Simulation summary

r²SCAN run on Ca3Ni4Ga4 (I-43m), neutral Ga vacancy, Ga-rich finished: defect formation energy = 2.2 eV
r²SCAN run on 2H-SnS2 (P-3m1) finished: calculated min. direct gap = 2.20 eV [measured: smallest direct gap 2.88 eV (CdI2 type, single crystal, forbidden direct transitions, optical absorption)]
r2SCAN + spin-orbit coupling run on Ba₃GeSe₄ (No. 31) finished: spin-orbit-induced spin splitting in the valence band = 0.00 meV, SOC-induced conduction-band spin splitting = 0.00 meV, linear spin-splitting coefficient of the conduction band = 0.13 eV Å
r²SCAN run on Cr₄RhPd (No. 216) finished: incompressibility = 118 GPa
HSE run on cubic KTaO₃ finished: calculated min. direct gap = 4.24 eV, D_calc = 7.03 g/cc, decomposition energy ΔE_d (compound minus competing phases) = -65 meV atom⁻¹ [measured: smallest direct gap 4.35 eV (single crystal, spectroscopic ellipsometry), density 7.012 g/cm³ (cubic perovskite)]
r2SCAN+rVV10 run on NH₄LuCl₄ (No. 15) finished: ΔH_f = -1.5 eV/atom
r2SCAN+rVV10 run on Tl3Cu2SnBr9 (P-3m1) finished: Cu-site V_zz = 0.35 ×10²¹ V/m², Cu quadrupolar asymmetry parameter η_Q = 0.00, size of the Cu NMR quadrupolar coupling C_Q = 1.86 MHz, highest ν_NQR(Cu) = 0.928 MHz, Sn-site V_zz = -0.20 ×10²¹ V/m², Sn quadrupolar asymmetry parameter η_Q = 0.00
r2SCAN with HSE06 band edges run on ZnGa₂S₄ (No. 111), Ga self-interstitial (Gaᵢ), in the growth that favours it most finished: formation energy (charge +1, Fermi level at VBM) = 0.79 eV, formation energy (charge 0, Fermi level at VBM) = 3.56 eV, formation energy (charge -1, Fermi level at VBM) = 6.58 eV
r2SCAN+U run on RbCrMo2O8 (P-3m1) finished: conduction-band density-of-states effective mass = 3.3 m_0, effective conduction band density of states (300 K) = 1.5e+20 per cm³, splitting between the lowest CB and the next like-spin CB = 0.01 eV, valence-band hole effective mass = 4.9 m_0, effective hole mass for density of states calculations = 10 m_0, valence-band effective DOS at 300 K = 8e+20 per cm³
r²SCAN run on RhZn3 (Pmmn) finished: average net Bader charge per Rh atom = -0.76 e, average net Bader charge per Zn atom = 0.25 e
r²SCAN run on CsPbBr₃ (No. 63), S on the Br site (SBr) (4-fold site), 1 in 18 (remark: doubtful) finished: substitution energy E_sub = 2.5 eV
GGA-PBEsol run on BeMg₂O₃ (No. 44) finished: average volume per atom = 10 Å³ per atom
r2SCAN+rVV10 run on C8H8Cl2Pt (P21/c) finished: E_above_hull = 180 meV atom⁻¹, E_coh = 4.75 eV/atom, D_calc = 2.97 g/cc, formation energy E_f calculated with spin–orbit coupling (SOC) = -0.053 eV/atom
HSE run on Bi2CdS4 (C2/m) finished: ΔH_f = -0.5 eV/atom
HSE run on zinc-blende ZnTe, vacancy-vacancy pair (VTe–VZn) finished: total spin moment for q = 0 = 0 μ_B, total spin moment for q = -2 = 0 μ_B
r²SCAN run on Zr₆Ru₇Al₁₆(100) surface (No. 225), terminated by 4 Al over Zr and, on the other side, terminated by 4 Al over Zr₄Ru₃ finished: avg. surface energy γ_s = 2.04 J/m^2, mean surface stress (f_xx + f_yy)/2 (tension positive) = 0.7 N/m
r²SCAN run on NaSr3Gd(PO4)3F (P-3) finished: Na-site V_zz = -1.11 ×10²¹ V/m², Na quadrupolar asymmetry parameter η_Q = 0.00, size of the Na NMR quadrupolar coupling C_Q = 2.80 MHz, highest ν_NQR(Na) = 1.40 MHz, Sr-site V_zz = 4.72 ×10²¹ V/m², Sr quadrupolar asymmetry parameter η_Q = 0.46
r²SCAN run on TaVMn₂Fe₂Ge₂ (No. 115) finished: optical absorption per unit volume of a small spherical particle in water between 400 and 700 nm = 12 μm²/μm³, optical absorption per unit volume of a small spherical particle in water between 700 and 1350 nm = 3.5 μm²/μm³
HSE run on Ga₂InAsSb₂ (No. 44) finished: calculated band gap E_g = 0.3 eV
OFR2 run on L12 Fe₃Pt, +1% biaxial strain in the (111) plane, other dimensions held finished: average DOS within approximately ±0.2 eV of the Fermi level = 1.059 states/eV per atom, average Fermi velocity = 3.068 10⁵ m/s, spin polarisation near the Fermi level = -68.58 %, max. atomic spin moment m_s = 2.804 μ_B, strain energy per atom = 2.083 meV atom⁻¹, direction-averaged in-plane stress σ_ip (positive for tension) = 3.461 GPa [measured: unstrained Fe3Pt (Pm-3m): ordered moment 2.7 μB (for Fe)]
r2SCAN+rVV10 run on Y4PtTe2Se (P2/m) finished: avg. Im ε_inter for λ from 800 to 2500 nm = 16
r2SCAN+U+rVV10 run on MnAl(HPO4)2(OH)·6H2O (P-1) finished: elastic stiffness C11 = 114 GPa, elastic stiffness C12 = 22.7 GPa, elastic stiffness C13 = 30.2 GPa, elastic stiffness C22 = 56.8 GPa, elastic stiffness C23 = 28.2 GPa, elastic stiffness C33 = 86.4 GPa
r²SCAN run on HoPtIn (No. 189) finished: imaginary part of the dielectric constant due to interband transitions at 0.5 eV = 36, imaginary part of the dielectric constant due to interband transitions at 0.75 eV = 25, imaginary part of the dielectric constant due to interband transitions at 1 eV = 23, imaginary part of the dielectric constant due to interband transitions at 1.25 eV = 19, imaginary part of the dielectric constant due to interband transitions at 1.5 eV = 19, imaginary part of the dielectric constant due to interband transitions at 2 eV = 18
r²SCAN run on LiZrNO (P-6m2) (remark: doubtful: two programs disagree under PBEsol) finished: direction-averaged lattice contribution to the thermal conductivity at 300 K = 26.20 W m⁻¹ K⁻¹, lattice thermal conductivity perpendicular to the c axis at 300 K = 20.28 W m⁻¹ K⁻¹, lattice thermal conductivity parallel to c (300 K) = 38.03 W m⁻¹ K⁻¹, mean κ_lat of the monoisotopic crystal at T = 300 K = 26.86 W m⁻¹ K⁻¹